First-principles data

Q: What does r²SCAN+U give for MnNiO₅P in C2/c?
A: The density is 4.27 g/cm3.

Task: estimate the DFT (r2SCAN) result for Ag₂Cs₂F₉ in I4̄2m.
Answer: highest magnetic moment on any atom 0.72 Bohr magnetons, volume magnetization μ0M 0.05 T and min(E_non-FM) − EFM 0.0 meV per magnetic atom

Q: What does HSEsol give for La₂SnTe₃ in Pccm?
A: The net spin moment is 0.00 Bohr magnetons per atom.

Q: What does DFT (r2SCAN) give for AlB₂LaO₆ in R3̄?
A: The density is 4.46 g/cm3, the formation energy with respect to competing phases is 9 meV atom⁻¹ and the E_coh per atom is 6.84 eV atom⁻¹.

Task: estimate the PET-OMAD-S (machine-learned potential) result for MgN₄Si₂Sn in Cm.
Answer: max. Γ phonon freq. (computed cell) 966.5 cm-1

Task: estimate the r²SCAN linear response result for C₂Cd₂CuK₂O₈ in Cmce.
Answer: energy width of the spin-wave dispersion from a linear-response (LR) calculation 525 meV, Weiss constant θ from linear-response Jij -322 K and magnon velocity vm calculated by the linear-response method 166.9 km s⁻¹

Task: estimate the DFT (PBEsol) result for Cl₃IRb₄ in Pm3̄m.
Answer: polycrystalline P-wave velocity 2.796 km s⁻¹, shear sound speed (polycrystalline) 1.535 km s⁻¹ and Debye characteristic temperature from elastic data 149.9 K

Q: What does r²SCAN+rVV10 give for LiSSi₆ in C2/m?
A: The net spin moment is 0.00 Bohr magnetons per atom.

Task: estimate the DFT (PBEsol) result for BAlP2 in P3m1 (remark: doubtful: the gap is so narrow that the bands may be inverted).
Answer: orientationally averaged effective hole mass (harmonic average) 0.410 m_0

Task: estimate the DFT (r2SCAN) result for Ba₄O₉P₂Ti₅ in P4/mmm.
Answer: formation energy from the elements -2.85 eV atom⁻¹

Task: estimate the DFT (r2SCAN) result for Mo₃S₁₀Ti₂ in Cm.
Answer: mean atomic volume 19.2 A^3/atom

Task: estimate the MACE-MPA-0+D3(BJ) (machine-learned potential) result for a two-dimensional crystal of S₃Se₅Sn₄ in Cm (thickness of 2 layers).
Answer: cleavage energy 0.37 J/m^2

Task: estimate the PET-OMAD-S (machine-learned potential) result for hafnium titanate in C2/m (under biaxial strain of -0.8% in the (001) plane).
Answer: mean atomic volume 12.4 A^3/atom

Q: What does DFT (PBE) give for the (100) rutile titanium dioxide surface in P4₂/mnm (slab thickness = 7.0 Å)?
A: The calculated Eg is 2.04 eV.
Measurements on bulk TiO2 (rutile, P42/mnm) find a band gap of 3.0 eV (bulk).

Task: estimate the PBEsol+DMFT at 600 K with a fixed double counting result for spinel LiO₄V₂ (double counting: fixed, kelvin: 600).
Answer: magnetic-ion character at the poorer band edge in DMFT, set to 0 if gapless or if a wide band determines the gap 0.0 %

Q: What does DFT (r2SCAN) give for Ba₆Cr₂O₉ in R32?
A: The density is 5.32 g/cm3 and the E_coh per atom is 5.22 eV atom⁻¹.

Q: What does DFT (r2SCAN) give for rock-salt lithium chloride (under 2 GPa pressure)?
A: The orientationally averaged effective hole mass (harmonic average) is 1.106 m_0.

Task: estimate the r²SCAN+U result for Ca₃F₅MnSb in P4/nmm.
Answer: net spin moment 0.00 Bohr magnetons per atom

Q: What does DFT (r2SCAN) give for Co₂GeSc₅ in I4/mcm?
A: The density is 4.51 g/cm3, the formation energy with respect to competing phases is 77 meV atom⁻¹ and the E_coh per atom is 4.56 eV atom⁻¹.

Q: What does DFT (PBEsol) give for holmium oxyhydroxide in Pmn2₁?
A: The static dielectric constant is 12.1.

Q: What does DFT (LDA) give for silica in C222₁?
A: The mean atomic volume is 14.7 A^3/atom.
As measured, it has a volume of 15.08 Å³/atom (diffraction).

Task: estimate the hybrid DFT (HSE06) result for Ge₂SeTe in P2₁/m.
Answer: calculated lowest direct bandgap 1.10 eV

Q: What does hybrid DFT (HSE06) give for Au₃H₄P₃ in C2/c?
A: The calculated lowest direct bandgap is 3.29 eV.

Task: estimate the isotropic Eliashberg theory in PBEsol result for H₂PdZr₂ in I4/mmm.
Answer: isotropic Eliashberg Tc 2.3 K

Q: What does r²SCAN+rVV10 give for La₂N₂S₂Zr in I4/mmm?
A: The mean atomic volume is 19.0 A^3/atom.

Task: estimate the DFT (PBEsol) result for zinc-blende AlAs in F-43m (+0.8% uniaxial strain along [001]) (remark: without LO-TO splitting).
Answer: highest Γ-point phonon frequency 353 cm-1
Experiment gives unstrained AlAs (zinc blende, F-43m) a highest zone-centre phonon of 363 cm⁻¹ (Raman).

Q: What does DFT (PBEsol) give for HfN₄Nb₂W in P6̄m2?
A: The mean atomic volume is 10.5 A^3/atom.

Task: estimate the DFT (r2SCAN) result for AlOsY in Pnma (without spin polarization).
Answer: calculated Eg 0.00 eV

Task: estimate the Stillinger-Weber (force field) result for zinc-blende cadmium sulfide (+4.5% biaxial (001) strain at constant perpendicular cell length).
Answer: elastic strain energy 42.44 meV atom⁻¹ and average in-plane stress (σxx + σyy)/2 (tensile > 0) 5.613 GPa

Task: estimate the hybrid DFT (HSE06) result for Ca₂O₈Te₃ in C2/c.
Answer: static dielectric constant 11.4

Q: What does DFT (r2SCAN) give for Fe2Ru(CN)6 in P-31m (no spin)?
A: The formation energy from the elements is 0.38 eV atom⁻¹.

Q: What does PBE+D4 give for rock-salt cesium hydride in Fm3̄m?
A: The conduction-band effective mass is 0.45 m_0.